Simulation summary

Q: What does PBE0@PBE give for a substitutional magnesium impurity at the zinc site (site 3 of 5) in CdZn5O6 (P3m1) (20% Mg doping)?
A: The calculated largest gap near E_F is 2.908 eV and the calculated electronic gap between occupied and empty levels is 2.908 eV.

Task: estimate the HSE result for a neutral vanadium vacancy defect in β-Mn2V2O7 (C2/m) (33-site supercell) (remark: not the ground state).
Answer: calculated largest gap near E_F 2.414 eV, calculated electronic gap between occupied and empty levels 2.414 eV, net μ_spin per cell 25 μB and maximum local spin moment 4.176 μB
In experiments on undoped Mn2V2O7 (beta, monoclinic thortveitite-like, C2/m), the band gap is 1.75 eV (powder, UV-vis diffuse reflectance).

Q: What does HSE03 give for a neutral magnesium vacancy defect (next to 3 S and 1 Se) in ordered MgS0.5Se0.5 (R3m) (32-site supercell)?
A: The calculated largest gap near E_F is 2.445 eV, the calculated electronic gap between occupied and empty levels is 0.680 eV, the net μ_spin per cell is 2 μB and the maximum local spin moment is 0.386 μB.

Q: What does GGA-PBE give for a neutral O vacancy (site 8 of 9) in LaYO3 (P3m1) (45-atom cell)?
A: The calculated largest gap near E_F is 2.945 eV and the calculated electronic gap between occupied and empty levels is 0.624 eV.

Task: estimate the DFT-LDA result for a substitutional zinc impurity at the aluminum site (4-fold site) in Al4GeO8 (C2/m) (12.5% Zn doping).
Answer: calculated largest gap near E_F 3.311 eV and calculated electronic gap between occupied and empty levels 0.000 eV

Q: What does r²SCAN give for K2Sb4S7 (C2/c)?
A: The calculated largest gap near E_F is 1.764 eV and the calculated electronic gap between occupied and empty levels is 1.764 eV.

Task: estimate the HSE06@PBE result for SnGeSi4 (P2_1).
Answer: calculated largest gap near E_F 1.005 eV and calculated electronic gap between occupied and empty levels 1.005 eV

Task: estimate the GGA-PBE result for B3PN2 (Cmc2_1).
Answer: calculated largest gap near E_F 3.034 eV and calculated electronic gap between occupied and empty levels 3.034 eV

Task: estimate the HSE06@PBE result for CuPt-ordered GaP0.5As0.5 (R3m).
Answer: calculated largest gap near E_F 1.455 eV and calculated electronic gap between occupied and empty levels 1.455 eV
When GaP0.5As0.5 (alloy, F-43m) is measured, the band gap is 2.0 eV (300 K).

Q: What does GGA-PBEsol give for a neutral sulfur vacancy defect in ZnS (Imm2) (+0.75% biaxial strain in the (110) plane, 32-atom supercell)?
A: The calculated largest gap near E_F is 2.163 eV and the calculated electronic gap between occupied and empty levels is 2.163 eV.
As measured, undoped ZnS (zincblende, F-43m) has a band gap of 3.54 eV (300 K, direct).

Task: estimate the HSE06@PBE result for Ba2HfZrO6 (P4/mmm).
Answer: calculated largest gap near E_F 5.125 eV and calculated electronic gap between occupied and empty levels 5.125 eV

Q: What does PBEsol+D3(BJ) give for C substituting for N (site 4 of 4) in GaAl5N6 (R3) (16.7% C)?
A: The calculated largest gap near E_F is 2.754 eV and the calculated electronic gap between occupied and empty levels is 0.000 eV.

Task: estimate the GGA-PBE result for a substitutional gallium impurity at the zinc site (site 2 of 3) in ordered Mg0.25Zn0.75O (P3m1) (-2% biaxial strain in the (0001) plane, 1/12 doping).
Answer: calculated largest gap near E_F 1.244 eV and calculated electronic gap between occupied and empty levels 0.000 eV
Experiment gives Mg0.25Zn0.75O (alloy, wurtzite, P63mc) a band gap of 3.8 eV (film, 300 K, optical absorption).

Task: estimate the HSE result for a substitutional antimony impurity at the tellurium site in ordered In0.75Ga0.25Te0.25Se0.75 (P3m1) (substitution level 1/4).
Answer: calculated largest gap near E_F 0.590 eV and calculated electronic gap between occupied and empty levels 0.000 eV

Q: What does GGA-PBEsol give for a neutral tellurium vacancy defect (next to 1 Cd and 3 Hg) in CdHg2Te3 (P3m1) (24-site supercell)?
A: The calculated largest gap near E_F is 0.297 eV and the calculated electronic gap between occupied and empty levels is 0.297 eV.

Q: What does DFT-LDA give for SiO2 (P3_121)?
A: The calculated largest gap near E_F is 5.766 eV and the calculated electronic gap between occupied and empty levels is 5.766 eV.
Experiment gives it a band gap of 9.0 eV (quartz, approximate).

Q: What does HSE give for InGa2AlO6 (Cm)?
A: The calculated largest gap near E_F is 3.567 eV and the calculated electronic gap between occupied and empty levels is 3.567 eV.

Task: estimate the HSE06@PBE result for ordered W0.25Mo0.75Se2 (P-6m2).
Answer: calculated largest gap near E_F 1.329 eV and calculated electronic gap between occupied and empty levels 1.329 eV

Q: What does HSE06@PBE give for neutral sulfur on the platinum site in SnPtS4 (P2/m) (biaxial ε_∥ = -2.25% in (001) ∥ {10-10}_hex of the parent lattice, cell size 24 atoms)?
A: The calculated largest gap near E_F is 1.376 eV and the calculated electronic gap between occupied and empty levels is 1.376 eV.

Q: What does PW91 give for a substitutional vanadium impurity at the molybdenum site in ordered Mo0.5W0.5S2 (P-6m2) (-1% biaxial strain in the (0001) plane, 1/4 doping)?
A: The calculated largest gap near E_F is 0.689 eV and the calculated electronic gap between occupied and empty levels is 0.000 eV.
In experiments on undoped Mo0.5W0.5S2 (alloy, P63/mmc), the band gap is 1.4 eV (photoluminescence at ambient conditions).

Task: estimate the rev-vdW-DF2 result for neutral bismuth on the antimony site (site 1 of 2) in GeBi2Sb2Te7 (P3m1) (36-site supercell).
Answer: calculated largest gap near E_F 0.263 eV and calculated electronic gap between occupied and empty levels 0.263 eV

Q: What does GGA-PBEsol give for a substitutional nickel impurity at the titanium site in cubic SrTiO3 (substitution level 1/8)?
A: The calculated largest gap near E_F is 0.516 eV.
As measured, undoped SrTiO3 (cubic perovskite, Pm-3m) has a band gap of 3.2 eV.

Task: estimate the r²SCAN result for MgH4O2Cl2 (C2/m).
Answer: calculated largest gap near E_F 5.997 eV and calculated electronic gap between occupied and empty levels 5.997 eV

Task: estimate the WC result for GaAl2PAs2 (P3m1).
Answer: calculated largest gap near E_F 1.157 eV and calculated electronic gap between occupied and empty levels 1.157 eV